Simulation summary

CuBe2GaS4 (I-42m) by DFT-r2SCAN => compression modulus 92 GPa
HfIr7 (Fm-3m) by DFT-r2SCAN => compression modulus 335 GPa
La2Pd6In (P-3m1) by DFT-HSE06 => compression modulus 98 GPa
OsAl2 (I4/mmm) by DFT-r2SCAN => compression modulus 206 GPa
Y3Ru2Sn (P4/mmm) by DFT-r2SCAN => compression modulus 94 GPa
Cu2FeAl (Fm-3m) by EAM (force field) (remark: not the ground state) => compression modulus 130 GPa
TlV5S8 (Cm) by DFT-r2SCAN => compression modulus 66 GPa
Y3Pt2In3 (P-62m) by SevenNet-0 (machine-learned potential) => compression modulus 77 GPa
ε-GaTe by r2SCAN+rVV10 => compression modulus 26 GPa [measured: GaTe (C2/m): bulk modulus = 30 GPa (lattice constants under pressure)]
Mg3Cu4Ga (I4/mmm) by PET-OMat-S (machine-learned potential) => compression modulus 78 GPa
EuCo5 (Cmcm) by DFT-r2SCAN => compression modulus 117 GPa
ordered Mo0.5W0.5Pt2 (Pmmm), superlattice, 1/1 stacking by PET-MAD-S 1.6 (machine-learned potential) => compression modulus 259 GPa
Ba3SiO5 (P-43m) by SevenNet-0+D3(BJ) (machine-learned potential) => compression modulus 77 GPa
Zr2PSe2 (R-3m) by r2SCAN+rVV10 => compression modulus 50 GPa
Ta2NbTe6 (C2/m) by r2SCAN+rVV10 => compression modulus 40 GPa
hexagonal CdS by DFT-r2SCAN => compression modulus 60 GPa [measured: bulk modulus = 62.7 GPa (wurtzite)]
Hf6C5 (C2/m) by DFT-r2SCAN => compression modulus 209 GPa
HoTiGe (P4/nmm) by DFT-r2SCAN => compression modulus 95 GPa
MgAg6Al (P-6m2) by DFT-r2SCAN => compression modulus 100 GPa
Pt5Ge (C2/m) by DFT (LDA) => compression modulus 268 GPa
Rb2CoSe2 (Ibam) by r2SCAN+rVV10 => compression modulus 25 GPa
Cu2MgO4 (P2/c) by DFT-r2SCAN => compression modulus 99 GPa
ErFe4Si2 (Pnnm) by DFT-r2SCAN => compression modulus 141 GPa
Sc8C3OS4 (R-3m) by DFT-r2SCAN => compression modulus 134 GPa
La2MnScSe6 (P21/c) by r2SCAN+rVV10 => compression modulus 66 GPa
La2Ir4Ge3Sb (P-4m2) by DFT-r2SCAN => compression modulus 157 GPa
Mg2TiRh4In (P4/mmm) by DFT-r2SCAN => compression modulus 165 GPa
BaAuGa2 (Cmcm) by DFT-r2SCAN => compression modulus 53 GPa
GaAl2P3 (Imm2) by DFT-r2SCAN => compression modulus 89 GPa
Zr4S7Te (R3m) by PET-OMat-S (machine-learned potential) => compression modulus 38 GPa
Sc2Pt2In (P4/mbm) by DFT-PBEsol => compression modulus 128 GPa
Ba(O2)3 (C2/c) by DFT-r2SCAN => compression modulus 25 GPa